| Compound | Symmetry | System | Theory | Remark | Result | experiment |
|---|---|---|---|---|---|---|
| Ca1 O2 Zn1 | Pna21 | N_O defect, 4a site (0.1, 0.14, 0.45), most favorable growth conditions for the defect | r²SCAN with HSE06 band edges | - | E_form (EF at midgap) 2.61 eV | - |
| SrLaAuGa | F-43m | - | WC | - | N(E) within ~0.2 eV of EF 0.744 states/eV per atom; mean Fermi speed 4.464 10⁵ m/s | - |
| Cr1 Ga1 O6 V1 | P42nm | - | r²SCAN+U | - | convex hull distance ΔE_hull 89 meV atom⁻¹; D_calc 5.13 g/cm3 | - |
| Ba6NiAg | P-31c | - | r2SCAN | - | bulk modulus K 12 GPa | - |
| O8 Pb1 Sn1 Sr4 | C2/m | at the lattice parameters of Sr4TiSnO8 | HSE06 | - | calculated minimum direct energy gap 4.108 eV | - |
| Zr2S3 | C2/m | (010) surface, 10.7 Å film | LDA | doubtful: it includes the strain energy of another functional's geometry | surface energy per unit area 0.9 J/m² | - |
| Co8 Hf3 Mn1 | R3m | - | r2SCAN | - | ħω_p 2.86 eV; root-mean-square Fermi velocity 2.17 ×10⁵ m/s; ρλ 15.7 ×10⁻¹⁶ Ω m²; minimum plasma frequency 2.71 eV; ħω_p (max) 2.94 eV; resistivity scaling figure of merit ρλ for the best axis 15.1 ×10⁻¹⁶ Ω m² | - |
| Hg1 S1 Se1 Zn1 | Pmm2 | - | PBEsol | - | frequency of the lowest Γ-point optical mode (negative values denote imaginary frequencies) 37.89 cm⁻¹; mean phonon thermal conductivity κph at a temperature of 300 K 2.726 W/(m·K); κl,avg (300 K, no isotope scattering) 2.759 W/(m·K) | - |
| Ce1 Cl6 Rb2 | P-3m1 | - | HSE06 | - | calculated band gap 3.1 eV | - |
| YSc2Rh | Cmcm | - | r2SCAN | - | slope of ln(magnetic moment) vs. ln(volume) 0.55; B 66.6 GPa | - |
| rock-salt lithium fluoride | - | - | r²SCANh | - | cell volume per atom 8 Å³ per atom | volume = 8.17 Å³/atom (diffraction) |
| As7 Cs6 Rb1 S15 Si1 | P-1 | - | HSE06 | - | calculated band gap 2.3 eV | - |
| Mg2ScNi3 | P4/mmm | - | vdW-DF-cx | - | cell volume per atom 14 Å³ per atom | - |
| Ca4 Hf1 N4 | P-1 | - | HSE06+D3 | - | calculated Eg (direct) 2.37 eV; D_calc 4.51 g/cm3; energy relative to competing phases 13 meV atom⁻¹ | - |
| cubic CaS(100)/tetragonal AgAlS2(101) interface | - | - | r²SCAN+rVV10 with HSE06 band edges | - | ΔEv (CaS relative to AgAlS2) 0.00 eV; ΔEc (CaS relative to AgAlS2) 0.21 eV | - |
| B4 Ir4 Nd1 | P42/n | - | r2SCAN | - | σ_abs/V for a small spherical nanoparticle in water at λ = 400–700 nm 12 μm²/μm³; σ_abs/V for a small spherical nanoparticle in water at λ = 700–1350 nm 4.8 μm²/μm³ | - |